When ZrSe2 in P4/nmm is calculated with DFT-LDA, the computed widest gap near the Fermi level is 0.266 eV and the computed gap between filled and empty levels is 0.266 eV. In experiments on ZrSe2 (P-3m1), the band gap is 1.18 eV. When a neutral Bi-on-La antisite in BiLaRb2S4 in P2/m (32-atom simulation cell) is calculated with DD-r2SCANH, the computed widest gap near the Fermi level is 3.092 eV and the computed gap between filled and empty levels is 3.092 eV.